Computed values

GaGd<sub>3</sub>MnS<sub>7</sub> (P6<sub>3</sub>, #173) | r2SCAN | phonon contribution to the entropy (T = 50 K): 41 J/(mol K) | phonon contribution to the entropy (T = 100 K): 125 J/(mol K) | phonon contribution to the entropy (T = 200 K): 274 J/(mol K) | phonon contribution to the entropy (T = 298 K): 378 J/(mol K) | phonon contribution to the entropy (T = 600 K): 578 J/(mol K) | phonon contribution to the entropy (T = 1000 K): 730 J/(mol K)
Sr2CaO3 (Fddd) | r2SCAN | phonon contribution to the entropy (T = 50 K): 7.8 J/(mol K) | phonon contribution to the entropy (T = 100 K): 37.2 J/(mol K) | phonon contribution to the entropy (T = 200 K): 100.8 J/(mol K) | phonon contribution to the entropy (T = 298 K): 150.6 J/(mol K) | phonon contribution to the entropy (T = 600 K): 248.4 J/(mol K) | phonon contribution to the entropy (T = 1000 K): 322.8 J/(mol K)
O<sub>7</sub>SbY<sub>3</sub> (Cmcm, #63) | r2SCAN | phonon contribution to the entropy (T = 50 K): 13 J/(mol K) | phonon contribution to the entropy (T = 100 K): 53 J/(mol K) | phonon contribution to the entropy (T = 200 K): 142 J/(mol K) | phonon contribution to the entropy (T = 298 K): 219 J/(mol K) | phonon contribution to the entropy (T = 600 K): 385 J/(mol K) | phonon contribution to the entropy (T = 1000 K): 519 J/(mol K)
LuSn<sub>2</sub> (Cmcm, #63) | r2SCAN | phonon contribution to the entropy (T = 50 K): 22.5 J/(mol K) | phonon contribution to the entropy (T = 100 K): 58.8 J/(mol K) | phonon contribution to the entropy (T = 200 K): 105.6 J/(mol K) | phonon contribution to the entropy (T = 298 K): 134.4 J/(mol K) | phonon contribution to the entropy (T = 600 K): 186.3 J/(mol K) | phonon contribution to the entropy (T = 1000 K): 224.4 J/(mol K)
Na6WP4 (P63mc) | r2SCAN | phonon contribution to the entropy (T = 50 K): 32 J/(mol K) | phonon contribution to the entropy (T = 100 K): 112 J/(mol K) | phonon contribution to the entropy (T = 200 K): 252 J/(mol K) | phonon contribution to the entropy (T = 298 K): 350 J/(mol K) | phonon contribution to the entropy (T = 600 K): 534 J/(mol K) | phonon contribution to the entropy (T = 1000 K): 672 J/(mol K)
AlB<sub>4</sub>BiGa<sub>2</sub>O<sub>12</sub> (C2, #5) | r2SCAN | phonon contribution to the entropy (T = 50 K): 14 J/(mol K) | phonon contribution to the entropy (T = 100 K): 60 J/(mol K) | phonon contribution to the entropy (T = 200 K): 174 J/(mol K) | phonon contribution to the entropy (T = 298 K): 282 J/(mol K) | phonon contribution to the entropy (T = 600 K): 538 J/(mol K) | phonon contribution to the entropy (T = 1000 K): 766 J/(mol K)
Br<sub>4</sub>GaNa (Pnma, #62) | r2SCAN+rVV10 | phonon contribution to the entropy (T = 50 K): 63.6 J/(mol K) | phonon contribution to the entropy (T = 100 K): 130.2 J/(mol K) | phonon contribution to the entropy (T = 200 K): 218.4 J/(mol K) | phonon contribution to the entropy (T = 298 K): 274.8 J/(mol K) | phonon contribution to the entropy (T = 600 K): 377.4 J/(mol K) | phonon contribution to the entropy (T = 1000 K): 453.6 J/(mol K)
ZnH<sub>4</sub>C<sub>4</sub>O<sub>4</sub> (C2/c, #15) | r2SCAN | phonon contribution to the entropy (T = 50 K): 21 J/(mol K) | phonon contribution to the entropy (T = 100 K): 57 J/(mol K) | phonon contribution to the entropy (T = 200 K): 121 J/(mol K) | phonon contribution to the entropy (T = 298 K): 172 J/(mol K) | phonon contribution to the entropy (T = 600 K): 299 J/(mol K) | phonon contribution to the entropy (T = 1000 K): 422 J/(mol K)
β-Li<sub>2</sub>O<sub>3</sub>Sn | r2SCAN | phonon contribution to the entropy (T = 50 K): 5.4 J/(mol K) | phonon contribution to the entropy (T = 100 K): 23.4 J/(mol K) | phonon contribution to the entropy (T = 200 K): 69.0 J/(mol K) | phonon contribution to the entropy (T = 298 K): 111.0 J/(mol K) | phonon contribution to the entropy (T = 600 K): 201.6 J/(mol K) | phonon contribution to the entropy (T = 1000 K): 274.8 J/(mol K)
BNaS<sub>2</sub> (R-3c, #167) | r2SCAN | phonon contribution to the entropy (T = 50 K): 15.2 J/(mol K) | phonon contribution to the entropy (T = 100 K): 41.6 J/(mol K) | phonon contribution to the entropy (T = 200 K): 82.8 J/(mol K) | phonon contribution to the entropy (T = 298 K): 112.4 J/(mol K) | phonon contribution to the entropy (T = 600 K): 172.8 J/(mol K) | phonon contribution to the entropy (T = 1000 K): 221.6 J/(mol K)
F<sub>6</sub>IrNi (R-3, #148) | r2SCAN+U | phonon contribution to the entropy (T = 50 K): 13.6 J/(mol K) | phonon contribution to the entropy (T = 100 K): 48.8 J/(mol K) | phonon contribution to the entropy (T = 200 K): 121.6 J/(mol K) | phonon contribution to the entropy (T = 298 K): 182.4 J/(mol K) | phonon contribution to the entropy (T = 600 K): 306.4 J/(mol K) | phonon contribution to the entropy (T = 1000 K): 404.8 J/(mol K)
Fe<sub>2</sub>GeHf (Fm-3m, #225) | r2SCAN | phonon contribution to the entropy (T = 50 K): 5.2 J/(mol K) | phonon contribution to the entropy (T = 100 K): 27.2 J/(mol K) | phonon contribution to the entropy (T = 200 K): 74.4 J/(mol K) | phonon contribution to the entropy (T = 298 K): 109.2 J/(mol K) | phonon contribution to the entropy (T = 600 K): 175.6 J/(mol K) | phonon contribution to the entropy (T = 1000 K): 226.0 J/(mol K)
CoPTa<sub>4</sub> (P4/mcc, #124) | r2SCAN | phonon contribution to the entropy (T = 50 K): 16.2 J/(mol K) | phonon contribution to the entropy (T = 100 K): 61.2 J/(mol K) | phonon contribution to the entropy (T = 200 K): 138.0 J/(mol K) | phonon contribution to the entropy (T = 298 K): 191.4 J/(mol K) | phonon contribution to the entropy (T = 600 K): 292.2 J/(mol K) | phonon contribution to the entropy (T = 1000 K): 367.8 J/(mol K)
Cu2Nb8O21 (C2/m) | r2SCAN | phonon contribution to the entropy (T = 50 K): 34 J/(mol K) | phonon contribution to the entropy (T = 100 K): 133 J/(mol K) | phonon contribution to the entropy (T = 200 K): 363 J/(mol K) | phonon contribution to the entropy (T = 298 K): 570 J/(mol K) | phonon contribution to the entropy (T = 600 K): 1026 J/(mol K) | phonon contribution to the entropy (T = 1000 K): 1401 J/(mol K)
Mg5SeS4 (I4/mmm) | r2SCAN | phonon contribution to the entropy (T = 50 K): 12 J/(mol K) | phonon contribution to the entropy (T = 100 K): 66 J/(mol K) | phonon contribution to the entropy (T = 200 K): 183 J/(mol K) | phonon contribution to the entropy (T = 298 K): 269 J/(mol K) | phonon contribution to the entropy (T = 600 K): 435 J/(mol K) | phonon contribution to the entropy (T = 1000 K): 560 J/(mol K)
MnC10O2N8H8 (P-1, #2) | r2SCAN+rVV10 | phonon contribution to the entropy (T = 50 K): 44 J/(mol K) | phonon contribution to the entropy (T = 100 K): 122 J/(mol K) | phonon contribution to the entropy (T = 200 K): 267 J/(mol K) | phonon contribution to the entropy (T = 298 K): 389 J/(mol K) | phonon contribution to the entropy (T = 600 K): 679 J/(mol K) | phonon contribution to the entropy (T = 1000 K): 954 J/(mol K)
O<sub>11</sub>Ti<sub>4</sub>Y<sub>2</sub> (C2/c, #15) | r2SCAN | phonon contribution to the entropy (T = 50 K): 14 J/(mol K) | phonon contribution to the entropy (T = 100 K): 65 J/(mol K) | phonon contribution to the entropy (T = 200 K): 189 J/(mol K) | phonon contribution to the entropy (T = 298 K): 301 J/(mol K) | phonon contribution to the entropy (T = 600 K): 551 J/(mol K) | phonon contribution to the entropy (T = 1000 K): 756 J/(mol K)
CNb<sub>2</sub> (Pnma, #62) | r2SCAN | phonon contribution to the entropy (T = 50 K): 2.1 J/(mol K) | phonon contribution to the entropy (T = 100 K): 13.5 J/(mol K) | phonon contribution to the entropy (T = 200 K): 39.3 J/(mol K) | phonon contribution to the entropy (T = 298 K): 60.6 J/(mol K) | phonon contribution to the entropy (T = 600 K): 106.2 J/(mol K) | phonon contribution to the entropy (T = 1000 K): 142.8 J/(mol K) [lab value: CNb2 (β, hexagonal): standard entropy 67 J/(mol K) (298 K)]
brucite-type CdH<sub>2</sub>O<sub>2</sub> | r2SCAN+rVV10 | phonon contribution to the entropy (T = 50 K): 9.0 J/(mol K) | phonon contribution to the entropy (T = 100 K): 25.5 J/(mol K) | phonon contribution to the entropy (T = 200 K): 61.0 J/(mol K) | phonon contribution to the entropy (T = 298 K): 90.5 J/(mol K) | phonon contribution to the entropy (T = 600 K): 155.0 J/(mol K) | phonon contribution to the entropy (T = 1000 K): 208.0 J/(mol K) [lab value: standard entropy 96 J/(mol K) (powder, 298.15 K, National Bureau of Standards Tables value)]
Nd<sub>2</sub>S<sub>2</sub>Te (P-3m1, #164) | r2SCAN+rVV10 | phonon contribution to the entropy (T = 50 K): 27.0 J/(mol K) | phonon contribution to the entropy (T = 100 K): 71.5 J/(mol K) | phonon contribution to the entropy (T = 200 K): 139.5 J/(mol K) | phonon contribution to the entropy (T = 298 K): 185.0 J/(mol K) | phonon contribution to the entropy (T = 600 K): 269.5 J/(mol K) | phonon contribution to the entropy (T = 1000 K): 332.5 J/(mol K)
kesterite Ag<sub>2</sub>GeS<sub>4</sub>Zn (I-4, #82) | r2SCAN | phonon contribution to the entropy (T = 50 K): 49.6 J/(mol K) | phonon contribution to the entropy (T = 100 K): 112.0 J/(mol K) | phonon contribution to the entropy (T = 200 K): 210.4 J/(mol K) | phonon contribution to the entropy (T = 298 K): 280.0 J/(mol K) | phonon contribution to the entropy (T = 600 K): 412.0 J/(mol K) | phonon contribution to the entropy (T = 1000 K): 512.8 J/(mol K) [lab value: Ag2GeS4Zn (phase not stated): standard entropy 336.3 J/(mol K) (298 K)]
KMoO<sub>5</sub>Sb (P2<sub>1</sub>/c, #14) | r2SCAN | phonon contribution to the entropy (T = 50 K): 26.4 J/(mol K) | phonon contribution to the entropy (T = 100 K): 72.8 J/(mol K) | phonon contribution to the entropy (T = 200 K): 150.4 J/(mol K) | phonon contribution to the entropy (T = 298 K): 208.8 J/(mol K) | phonon contribution to the entropy (T = 600 K): 328.8 J/(mol K) | phonon contribution to the entropy (T = 1000 K): 425.6 J/(mol K)
Cu<sub>2</sub>MoSe<sub>4</sub> (P-42m, #111) | r2SCAN+rVV10 | phonon contribution to the entropy (T = 50 K): 36.4 J/(mol K) | phonon contribution to the entropy (T = 100 K): 94.5 J/(mol K) | phonon contribution to the entropy (T = 200 K): 186.2 J/(mol K) | phonon contribution to the entropy (T = 298 K): 249.9 J/(mol K) | phonon contribution to the entropy (T = 600 K): 367.5 J/(mol K) | phonon contribution to the entropy (T = 1000 K): 455.7 J/(mol K)
ErTaO4 (erbium orthotantalate) (C2/c, No. 15) | r2SCAN | phonon contribution to the entropy (T = 50 K): 8.4 J/(mol K) | phonon contribution to the entropy (T = 100 K): 31.8 J/(mol K) | phonon contribution to the entropy (T = 200 K): 79.8 J/(mol K) | phonon contribution to the entropy (T = 298 K): 120.6 J/(mol K) | phonon contribution to the entropy (T = 600 K): 210.0 J/(mol K) | phonon contribution to the entropy (T = 1000 K): 282.6 J/(mol K)
GeSi (P-3m1) | r2SCAN | phonon contribution to the entropy (T = 50 K): 3.8 J/(mol K) | phonon contribution to the entropy (T = 100 K): 13.6 J/(mol K) | phonon contribution to the entropy (T = 200 K): 33.6 J/(mol K) | phonon contribution to the entropy (T = 298 K): 49.6 J/(mol K) | phonon contribution to the entropy (T = 600 K): 81.6 J/(mol K) | phonon contribution to the entropy (T = 1000 K): 106.6 J/(mol K)
TiPN3 (Amm2) | r2SCAN | phonon contribution to the entropy (T = 50 K): 2.5 J/(mol K) | phonon contribution to the entropy (T = 100 K): 11.0 J/(mol K) | phonon contribution to the entropy (T = 200 K): 36.5 J/(mol K) | phonon contribution to the entropy (T = 298 K): 63.0 J/(mol K) | phonon contribution to the entropy (T = 600 K): 128.0 J/(mol K) | phonon contribution to the entropy (T = 1000 K): 185.5 J/(mol K)
AsBaSe<sub>3</sub> (P2<sub>1</sub>/c, #14) | r2SCAN+rVV10 | phonon contribution to the entropy (T = 50 K): 38.5 J/(mol K) | phonon contribution to the entropy (T = 100 K): 91.0 J/(mol K) | phonon contribution to the entropy (T = 200 K): 162.5 J/(mol K) | phonon contribution to the entropy (T = 298 K): 209.0 J/(mol K) | phonon contribution to the entropy (T = 600 K): 294.0 J/(mol K) | phonon contribution to the entropy (T = 1000 K): 357.5 J/(mol K)
tetragonal spinel Cr<sub>2</sub>FeO<sub>4</sub> | r2SCAN+U | phonon contribution to the entropy (T = 50 K): 4.2 J/(mol K) | phonon contribution to the entropy (T = 100 K): 20.3 J/(mol K) | phonon contribution to the entropy (T = 200 K): 65.1 J/(mol K) | phonon contribution to the entropy (T = 298 K): 109.9 J/(mol K) | phonon contribution to the entropy (T = 600 K): 212.1 J/(mol K) | phonon contribution to the entropy (T = 1000 K): 296.8 J/(mol K) [lab value: Cr2FeO4 (chromite, Fd-3m): standard entropy 34.9 cal/(mol K) (298.15 K)]
CaCuF<sub>5</sub> (C2/c, #15) | r2SCAN | phonon contribution to the entropy (T = 50 K): 15.4 J/(mol K) | phonon contribution to the entropy (T = 100 K): 49.0 J/(mol K) | phonon contribution to the entropy (T = 200 K): 116.9 J/(mol K) | phonon contribution to the entropy (T = 298 K): 171.5 J/(mol K) | phonon contribution to the entropy (T = 600 K): 282.1 J/(mol K) | phonon contribution to the entropy (T = 1000 K): 368.9 J/(mol K)
BaCo2(AsO4)2 (R-3) | r2SCAN+U | phonon contribution to the entropy (T = 50 K): 23 J/(mol K) | phonon contribution to the entropy (T = 100 K): 77 J/(mol K) | phonon contribution to the entropy (T = 200 K): 185 J/(mol K) | phonon contribution to the entropy (T = 298 K): 273 J/(mol K) | phonon contribution to the entropy (T = 600 K): 464 J/(mol K) | phonon contribution to the entropy (T = 1000 K): 621 J/(mol K)
HfTe<sub>5</sub> (Cmcm, #63) | r2SCAN+rVV10 | phonon contribution to the entropy (T = 50 K): 52.8 J/(mol K) | phonon contribution to the entropy (T = 100 K): 123.6 J/(mol K) | phonon contribution to the entropy (T = 200 K): 216.6 J/(mol K) | phonon contribution to the entropy (T = 298 K): 274.2 J/(mol K) | phonon contribution to the entropy (T = 600 K): 377.4 J/(mol K) | phonon contribution to the entropy (T = 1000 K): 453.6 J/(mol K) [lab value: standard entropy 274.3 J/(mol K) (298.15 K)]
InNiTb (P-62m, #189) | r2SCAN | phonon contribution to the entropy (T = 50 K): 17.4 J/(mol K) | phonon contribution to the entropy (T = 100 K): 50.4 J/(mol K) | phonon contribution to the entropy (T = 200 K): 96.0 J/(mol K) | phonon contribution to the entropy (T = 298 K): 124.5 J/(mol K) | phonon contribution to the entropy (T = 600 K): 176.1 J/(mol K) | phonon contribution to the entropy (T = 1000 K): 214.2 J/(mol K)